First-principles data

AlBAs2 (R3m, No. 160) by PET-OMAD-S (machine-learned potential) → S(298.15 K) 91.68 J/(mol K)
zincite (ZnO) by PBEsol → lowest optical phonon frequency at Γ (imaginary shown as negative) 94.85 1/cm, average linear thermal expansion coefficient at 300 K 3.507 10⁻⁶/K, Grüneisen coefficient at a temperature of 300 K 0.541, Cp at 300 K 40.32 J/(mol K), S(298.15 K) 45.24 J/(mol K) [experiment: linear thermal expansion coefficient 3 10⁻⁶/K (ceramic, 298 K, 0.5% porosity), Grüneisen parameter 0.81, heat capacity 40.2 J/(mol K) (hexagonal, single crystal), standard entropy 43.9 J/(mol K) (zincite, 298 K)]
Ca3Au2Zn4Ga5 (Immm) by a learned potential, quasi-harmonic to first order, at constant pressure, on a structure that the potential relaxed and DFT didn't → constant-pressure heat capacity at 300 K from a machine-learning potential 350 J/(mol K)
rock-salt MgS (Fm-3m) by PBEsol → average linear thermal expansion coefficient at 300 K 14.89 10⁻⁶/K, Grüneisen coefficient at a temperature of 300 K 1.643, Cp at 300 K 45.98 J/(mol K), S(298.15 K) 50.50 J/(mol K) [experiment: linear thermal expansion coefficient 14.6 10⁻⁶/K (cubic), heat capacity 45.6 J/(mol K) (298 K), standard entropy 50.3 J/(mol K) (cubic, 298 K)]
PaCsSe3 (P63/mmc, No. 194), element: Cs by PBEsol, harmonic, at constant volume → harmonic Cv(298 K) from PBEsol 121.5 J/(mol K)
ThSiO4 (I41/amd, No. 141) by PBEsol, quasi-harmonic to first order, at constant pressure → Cp at 300 K (PBEsol) 106.8 J/(mol K)
VLu2PO8 (I-4m2, No. 119) by PBEsol → S(298.15 K) 223.6 J/(mol K), zero-frequency electronic refractive index (directional average) 1.993, extraordinary minus ordinary refractive index 0.169
bcc Nb by PBEsol → average linear thermal expansion coefficient at 300 K 7.355 10⁻⁶/K, Grüneisen coefficient at a temperature of 300 K 1.713, Cp at 300 K 25.09 J/(mol K), S(298.15 K) 35.58 J/(mol K) [experiment: linear thermal expansion coefficient 7.1 10⁻⁶/K (bcc, 291 to 373 K, 99.92% pure), Grüneisen parameter 1.68, heat capacity 24.6 J/(mol K) (standard conditions), standard entropy 36.5 J/(mol K) (bcc, 298 K, marked uncertain)]
AuCaAs (F-43m, No. 216) by PET-OMAD-S (machine-learned potential) → lowest optical phonon frequency at Γ (imaginary shown as negative) 94.96 1/cm, average linear thermal expansion coefficient at 300 K 24.52 10⁻⁶/K, Grüneisen coefficient at a temperature of 300 K 2.838, Cp at 300 K 76.38 J/(mol K), S(298.15 K) 131.73 J/(mol K)
MgCaGe2O6 (R-3, No. 148) by PET-OMAD-S (machine-learned potential) → S(298.15 K) 161.4 J/(mol K)
NaH (Fm-3m) by PBEsol (remark: doubtful) → average linear thermal expansion coefficient at 300 K 34.73 10⁻⁶/K, Grüneisen coefficient at a temperature of 300 K 1.220, Cp at 300 K 35.58 J/(mol K), S(298.15 K) 37.98 J/(mol K) [experiment: linear thermal expansion coefficient 64 10⁻⁶/K (300 to 673 K), heat capacity 36.4 J/(mol K) (298.15 K, evaluated compilation), standard entropy 40 J/(mol K) (298.15 K, evaluated compilation)]
MgPt2Be (P4/mmm), element: Pt by a learned potential, harmonic, on a structure that the potential relaxed and DFT didn't → MLIP ratio of the top to the bottom of the first phonon gap (1 if gapless) 1.08, ZPE (MLIP) 42.3 meV per atom, vibrational contribution to the entropy at T = 298 K (ML potential) 114.4 J/(mol K), Pt-projected average phonon frequency ⟨ω⟩ (ML potential) 119 1/cm, single-axis rms vibrational amplitude of platinum at 298 K with a machine learning interatomic potential 0.064 angstrom
defect chalcopyrite Al2HgTe4 by PET-OMAD-S (machine-learned potential) → lowest optical phonon frequency at Γ (imaginary shown as negative) 40.34 1/cm, average linear thermal expansion coefficient at 300 K 6.898 10⁻⁶/K, Grüneisen coefficient at a temperature of 300 K 0.479, Cp at 300 K 165.48 J/(mol K), S(298.15 K) 294.91 J/(mol K)
ordered Zr2.5Ti0.5Tc2 (P4/mmm, No. 123) by a learned potential, harmonic, on a structure that the potential relaxed and DFT didn't → MLIP ratio of the top to the bottom of the first phonon gap (1 if gapless) 1.08, ZPE (MLIP) 29.5 meV per atom, vibrational contribution to the entropy at T = 298 K (ML potential) 168.0 J/(mol K)
CdSc3O (Pm-3m, No. 221), element: Cd by PBEsol, harmonic, at constant volume → harmonic Cv(298 K) from PBEsol 110.5 J/(mol K)
RhLaP (P63/mmc, No. 194) by PBEsol, quasi-harmonic to first order, at constant pressure, with the electrons' part, if any → Cp at 300 K (PBEsol) 72.9 J/(mol K)